Simulation summary

GGA-PBEsol run on rutile F2Mg finished: elastic stiffness constant C33 = 201.1 GPa, elastic stiffness constant C44 = 53.04 GPa, polycrystalline Poisson's ratio ν (Hill average) = 0.281, longitudinal wave velocity of the polycrystalline aggregate = 7.342 km s⁻¹, transverse sound velocity vt of the polycrystalline aggregate = 4.051 km s⁻¹, Debye temperature ΘD from the average sound velocity = 606.2 K [expt.: C33 = 199 GPa (tetragonal, single crystal, 298 K), C44 = 56.5 GPa (single crystal), Poisson's ratio = 0.269, longitudinal speed of sound = 7.4 km/s (rutile, polycrystal), transverse speed of sound = 4.14 km/s (rutile, polycrystal), Debye temperature = 535 K (tetragonal, single crystal)]
r2SCAN meta-GGA run on Mg3SSe2 in I-4m2, tetragonal finished: elastic stiffness constant C33 = 65.84 GPa, elastic stiffness constant C44 = 27.86 GPa, polycrystalline Poisson's ratio ν (Hill average) = 0.341, longitudinal wave velocity of the polycrystalline aggregate = 5.191 km s⁻¹, transverse sound velocity vt of the polycrystalline aggregate = 2.552 km s⁻¹, Debye temperature ΘD from the average sound velocity = 292.0 K
GGA-PBEsol run on AsNb2Si in P6_3/mmc, hexagonal finished: elastic stiffness constant C33 = 255.9 GPa, elastic stiffness constant C44 = 152.7 GPa, polycrystalline Poisson's ratio ν (Hill average) = 0.280, longitudinal wave velocity of the polycrystalline aggregate = 6.292 km s⁻¹, transverse sound velocity vt of the polycrystalline aggregate = 3.478 km s⁻¹, Debye temperature ΘD from the average sound velocity = 447.6 K
GGA-PBEsol run on GaTiY in P4/nmm, tetragonal finished: elastic stiffness constant C33 = 116.7 GPa, elastic stiffness constant C44 = 41.11 GPa, unscreened plasma energy averaged over polarisation directions = 2.631 eV, in-plane Drude plasma frequency = 2.820 eV, intraband plasma frequency ωp (E ∥ c) = 2.206 eV, direction-averaged resistivity scaling figure of merit (ρ0λ) = 16.65 10⁻¹⁶ Ω m²
GGA-PBEsol run on hexagonal B2Hf, at 5 gigapascals finished: elastic stiffness constant C33 = 505.5 GPa, elastic stiffness constant C44 = 292.4 GPa, polycrystalline Poisson's ratio ν (Hill average) = 0.142, longitudinal wave velocity of the polycrystalline aggregate = 7.436 km s⁻¹, transverse sound velocity vt of the polycrystalline aggregate = 4.804 km s⁻¹, Debye temperature ΘD from the average sound velocity = 739.1 K [expt.: B2Hf (P6/mmm) at ambient pressure: Poisson's ratio = 0.12 (298 K), Debye temperature = 499 K (calorimetric, low-temperature heat capacity)]
GGA-PBEsol run on wurtzite BP in P6_3mc, hexagonal finished: elastic stiffness constant C33 = 464.4 GPa, elastic stiffness constant C44 = 133.7 GPa, polycrystalline Poisson's ratio ν (Hill average) = 0.135, Vickers hardness predicted by an empirical model = 24.72 GPa, longitudinal wave velocity of the polycrystalline aggregate = 11.37 km s⁻¹, transverse sound velocity vt of the polycrystalline aggregate = 7.382 km s⁻¹ [expt.: BP (F-43m): Poisson's ratio = 0.19; BP (sphalerite, F-43m): Knoop hardness = 3200 kgf/mm²]
r2SCAN meta-GGA run on Al2N3Sc in I-4m2, tetragonal finished: elastic stiffness constant C33 = 260.8 GPa, elastic stiffness constant C44 = 84.86 GPa, polycrystalline Poisson's ratio ν (Hill average) = 0.319, longitudinal wave velocity of the polycrystalline aggregate = 9.318 km s⁻¹, transverse sound velocity vt of the polycrystalline aggregate = 4.806 km s⁻¹, Debye temperature ΘD from the average sound velocity = 705.6 K
GGA-PBEsol run on β-CdIn2Se4 in I-4, tetragonal finished: elastic stiffness constant C33 = 43.06 GPa, elastic stiffness constant C44 = 22.82 GPa, polycrystalline Poisson's ratio ν (Hill average) = 0.274, longitudinal wave velocity of the polycrystalline aggregate = 2.999 km s⁻¹, transverse sound velocity vt of the polycrystalline aggregate = 1.672 km s⁻¹, Debye temperature ΘD from the average sound velocity = 182.1 K
GGA-PBEsol run on O3PbTi in P4mm, tetragonal finished: elastic stiffness constant C33 = 55.81 GPa, elastic stiffness constant C44 = 57.65 GPa, polycrystalline Poisson's ratio ν (Hill average) = 0.261, longitudinal wave velocity of the polycrystalline aggregate = 4.322 km s⁻¹, transverse sound velocity vt of the polycrystalline aggregate = 2.456 km s⁻¹, Debye temperature ΘD from the average sound velocity = 350.0 K [expt.: C33 = 70 GPa (single crystal, Brillouin scattering), C44 = 65 GPa (perovskite, 300 K, Brillouin scattering), Poisson's ratio = 0.2 (perovskite, ceramic, approximate), Debye temperature = 337 K (polycrystal, calorimetric, specific heat)]
GGA-PBEsol run on VNbC in I-4m2 finished: elastic stiffness constant C33 = 262.0 GPa, elastic stiffness constant C44 = 85.01 GPa, unscreened plasma energy averaged over polarisation directions = 3.358 eV, in-plane Drude plasma frequency = 3.652 eV, intraband plasma frequency ωp (E ∥ c) = 2.674 eV, direction-averaged resistivity scaling figure of merit (ρ0λ) = 10.76 10⁻¹⁶ Ω m²
WC run on wurtzite ZnS in P63mc finished: elastic stiffness constant C33 = 166.3 GPa, elastic stiffness constant C44 = 28.77 GPa, polycrystalline Poisson's ratio ν (Hill average) = 0.342, longitudinal wave velocity of the polycrystalline aggregate = 5.683 km s⁻¹, transverse sound velocity vt of the polycrystalline aggregate = 2.785 km s⁻¹, Debye temperature ΘD from the average sound velocity = 348.0 K [expt.: C33 = 138 GPa (single crystal, ultrasonic), C44 = 28.6 GPa, Poisson's ratio = 0.31 (single crystal); ZnS (F-43m): Debye temperature = 339 K (calorimetric, low-temperature heat capacity); ZnS (sphalerite, F-43m): longitudinal speed of sound = 5.36 km/s, transverse speed of sound = 2.56 km/s]
GGA-PBEsol run on delafossite CuRhO2 in R-3m finished: elastic stiffness constant C33 = 423.9 GPa, elastic stiffness constant C44 = 27.11 GPa, polycrystalline Poisson's ratio ν (Hill average) = 0.386, longitudinal wave velocity of the polycrystalline aggregate = 5.912 km s⁻¹, transverse sound velocity vt of the polycrystalline aggregate = 2.544 km s⁻¹, Debye temperature ΘD from the average sound velocity = 378.7 K
GGA-PBEsol run on P2Ru2Y in I4/mmm, tetragonal finished: elastic stiffness constant C33 = 275.8 GPa, elastic stiffness constant C44 = 93.10 GPa, polycrystalline Poisson's ratio ν (Hill average) = 0.251, longitudinal wave velocity of the polycrystalline aggregate = 6.522 km s⁻¹, transverse sound velocity vt of the polycrystalline aggregate = 3.761 km s⁻¹, Debye temperature ΘD from the average sound velocity = 501.3 K
GGA-PBEsol run on HgMgSe2 in R3m, rhombohedral finished: elastic stiffness constant C33 = 72.01 GPa, elastic stiffness constant C44 = 12.26 GPa, polycrystalline Poisson's ratio ν (Hill average) = 0.367, longitudinal wave velocity of the polycrystalline aggregate = 3.431 km s⁻¹, transverse sound velocity vt of the polycrystalline aggregate = 1.574 km s⁻¹, Debye temperature ΘD from the average sound velocity = 174.8 K
GGA-PBEsol run on CN2Ti2V in I4mm, tetragonal finished: elastic stiffness constant C33 = 638.2 GPa, elastic stiffness constant C44 = 182.4 GPa, unscreened plasma energy averaged over polarisation directions = 5.562 eV, in-plane Drude plasma frequency = 6.371 eV, intraband plasma frequency ωp (E ∥ c) = 3.409 eV, direction-averaged resistivity scaling figure of merit (ρ0λ) = 8.001 10⁻¹⁶ Ω m²
r2SCAN meta-GGA run on C2NTaZr2 in P-3m1, trigonal finished: elastic stiffness constant C33 = 495.1 GPa, elastic stiffness constant C44 = 209.2 GPa, unscreened plasma energy averaged over polarisation directions = 5.665 eV, in-plane Drude plasma frequency = 6.131 eV, intraband plasma frequency ωp (E ∥ c) = 4.591 eV, direction-averaged resistivity scaling figure of merit (ρ0λ) = 11.94 10⁻¹⁶ Ω m²
GGA-PBEsol run on GeHfRu2 in P4/mmm, tetragonal finished: elastic stiffness constant C33 = 397.9 GPa, elastic stiffness constant C44 = 50.11 GPa, unscreened plasma energy averaged over polarisation directions = 3.266 eV, in-plane Drude plasma frequency = 3.773 eV, intraband plasma frequency ωp (E ∥ c) = 1.879 eV, direction-averaged resistivity scaling figure of merit (ρ0λ) = 26.82 10⁻¹⁶ Ω m²
GGA-PBEsol run on C2TiVZr in R3m, rhombohedral finished: elastic stiffness constant C33 = 302.6 GPa, elastic stiffness constant C44 = 32.46 GPa, unscreened plasma energy averaged over polarisation directions = 3.614 eV, in-plane Drude plasma frequency = 3.821 eV, intraband plasma frequency ωp (E ∥ c) = 3.159 eV, direction-averaged resistivity scaling figure of merit (ρ0λ) = 12.69 10⁻¹⁶ Ω m²
GGA-PBEsol run on GaN2Sc in R-3m, rhombohedral finished: elastic stiffness constant C33 = 427.9 GPa, elastic stiffness constant C44 = 83.40 GPa, polycrystalline Poisson's ratio ν (Hill average) = 0.295, longitudinal wave velocity of the polycrystalline aggregate = 7.888 km s⁻¹, transverse sound velocity vt of the polycrystalline aggregate = 4.252 km s⁻¹, Debye temperature ΘD from the average sound velocity = 649.4 K
PBE+rVV10L run on AlBNAs in R3m finished: elastic stiffness constant C33 = 341.6 GPa, elastic stiffness constant C44 = 70.69 GPa, polycrystalline Poisson's ratio ν (Hill average) = 0.218, longitudinal wave velocity of the polycrystalline aggregate = 8.240 km s⁻¹, transverse sound velocity vt of the polycrystalline aggregate = 4.948 km s⁻¹, Debye temperature ΘD from the average sound velocity = 700.8 K
GGA-PBEsol run on In2GaN3 in P-3m1 finished: elastic stiffness constant C33 = 390.5 GPa, elastic stiffness constant C44 = 103.2 GPa, polycrystalline Poisson's ratio ν (Hill average) = 0.284, longitudinal wave velocity of the polycrystalline aggregate = 6.256 km s⁻¹, transverse sound velocity vt of the polycrystalline aggregate = 3.434 km s⁻¹, Debye temperature ΘD from the average sound velocity = 505.6 K
GGA-PBEsol run on wurtzite GaN in P6_3mc, hexagonal, at 6 gigapascals finished: elastic stiffness constant C33 = 415.0 GPa, elastic stiffness constant C44 = 91.02 GPa, polycrystalline Poisson's ratio ν (Hill average) = 0.287, longitudinal wave velocity of the polycrystalline aggregate = 7.554 km s⁻¹, transverse sound velocity vt of the polycrystalline aggregate = 4.130 km s⁻¹, Debye temperature ΘD from the average sound velocity = 615.7 K [expt.: GaN (P63mc) at ambient pressure: C44 = 105 GPa (298 K), Poisson's ratio = 0.255 (isotropic average of measured elastic constants), longitudinal speed of sound = 7.799 km/s (single crystal, average of measured single-crystal elastic constants), transverse speed of sound = 4.44 km/s (from the single-crystal elastic constants), Debye temperature = 600 K (298 K); GaN (wurtzite, P63mc) at ambient pressure: C33 = 398 GPa (single crystal, bulk)]
GGA-PBEsol run on 2H-Si finished: elastic stiffness constant C33 = 210.9 GPa, elastic stiffness constant C44 = 47.01 GPa, polycrystalline Poisson's ratio ν (Hill average) = 0.237, Vickers hardness predicted by an empirical model = 9.064 GPa, longitudinal wave velocity of the polycrystalline aggregate = 8.641 km s⁻¹, transverse sound velocity vt of the polycrystalline aggregate = 5.076 km s⁻¹ [expt.: Si (Fd-3m): Poisson's ratio = 0.22 (polycrystal, polysilicon), longitudinal speed of sound = 8.43 km/s (approximate), transverse speed of sound = 5.39 km/s (single crystal); Si (amorphous): Knoop hardness = 1183 kgf/mm²]
GGA-PBEsol run on NaSe2Y in R-3m, rhombohedral finished: elastic stiffness constant C33 = 58.33 GPa, elastic stiffness constant C44 = 23.46 GPa, polycrystalline Poisson's ratio ν (Hill average) = 0.236, longitudinal wave velocity of the polycrystalline aggregate = 4.136 km s⁻¹, transverse sound velocity vt of the polycrystalline aggregate = 2.431 km s⁻¹, Debye temperature ΘD from the average sound velocity = 274.6 K
GGA-PBEsol run on AgAlTe2 in I-42d finished: elastic stiffness constant C33 = 62.70 GPa, elastic stiffness constant C44 = 23.80 GPa, polycrystalline Poisson's ratio ν (Hill average) = 0.343, longitudinal wave velocity of the polycrystalline aggregate = 3.687 km s⁻¹, transverse sound velocity vt of the polycrystalline aggregate = 1.803 km s⁻¹, Debye temperature ΘD from the average sound velocity = 194.2 K
GGA-PBEsol run on TaAl5 in P6322 finished: elastic stiffness constant C33 = 221.5 GPa, elastic stiffness constant C44 = 79.85 GPa, polycrystalline Poisson's ratio ν (Hill average) = 0.254, longitudinal wave velocity of the polycrystalline aggregate = 6.134 km s⁻¹, transverse sound velocity vt of the polycrystalline aggregate = 3.523 km s⁻¹, Debye temperature ΘD from the average sound velocity = 462.5 K
GGA-PBEsol run on Al3N2P in P3m1, trigonal finished: elastic stiffness constant C33 = 306.2 GPa, elastic stiffness constant C44 = 47.05 GPa, unscreened plasma energy averaged over polarisation directions = 3.011 eV, in-plane Drude plasma frequency = 3.236 eV, intraband plasma frequency ωp (E ∥ c) = 2.501 eV, direction-averaged resistivity scaling figure of merit (ρ0λ) = 32.23 10⁻¹⁶ Ω m²
GGA-PBEsol run on delafossite CuGaO2 finished: elastic stiffness constant C33 = 497.2 GPa, elastic stiffness constant C44 = 30.25 GPa, polycrystalline Poisson's ratio ν (Hill average) = 0.335, longitudinal wave velocity of the polycrystalline aggregate = 6.305 km s⁻¹, transverse sound velocity vt of the polycrystalline aggregate = 3.138 km s⁻¹, Debye temperature ΘD from the average sound velocity = 472.2 K
GGA-PBEsol run on CaCd2P2 in P-3m1, trigonal finished: elastic stiffness constant C33 = 98.41 GPa, elastic stiffness constant C44 = 34.40 GPa, polycrystalline Poisson's ratio ν (Hill average) = 0.252, longitudinal wave velocity of the polycrystalline aggregate = 4.781 km s⁻¹, transverse sound velocity vt of the polycrystalline aggregate = 2.755 km s⁻¹, Debye temperature ΘD from the average sound velocity = 326.5 K
GGA-PBEsol run on hexagonal close-packed Y finished: elastic stiffness constant C33 = 85.08 GPa, elastic stiffness constant C44 = 26.92 GPa, polycrystalline Poisson's ratio ν (Hill average) = 0.236, longitudinal wave velocity of the polycrystalline aggregate = 4.076 km s⁻¹, transverse sound velocity vt of the polycrystalline aggregate = 2.394 km s⁻¹, Debye temperature ΘD from the average sound velocity = 251.1 K [expt.: C33 = 76.9 GPa (295 K, measured values compiled by Hearmon), C44 = 24.31 GPa (hcp, single crystal, 300 K, adiabatic), Poisson's ratio = 0.27 (α), longitudinal speed of sound = 4.38 km/s, transverse speed of sound = 2.52 km/s, Debye temperature = 244.4 K (α, calorimetric, value at 0 K)]
GGA-PBEsol run on chalcopyrite AgGaSe2 finished: elastic stiffness constant C33 = 71.31 GPa, elastic stiffness constant C44 = 23.55 GPa, polycrystalline Poisson's ratio ν (Hill average) = 0.361, longitudinal wave velocity of the polycrystalline aggregate = 3.864 km s⁻¹, transverse sound velocity vt of the polycrystalline aggregate = 1.804 km s⁻¹, Debye temperature ΘD from the average sound velocity = 208.8 K [expt.: C33 = 70.7 GPa (inelastic neutron scattering), C44 = 21.2 GPa (inelastic neutron scattering), Debye temperature = 156 K (chalcopyrite)]
GGA-PBEsol run on CdTe2Zn in R3m, rhombohedral finished: elastic stiffness constant C33 = 81.13 GPa, elastic stiffness constant C44 = 15.71 GPa, polycrystalline Poisson's ratio ν (Hill average) = 0.324, longitudinal wave velocity of the polycrystalline aggregate = 3.444 km s⁻¹, transverse sound velocity vt of the polycrystalline aggregate = 1.756 km s⁻¹, Debye temperature ΘD from the average sound velocity = 186.5 K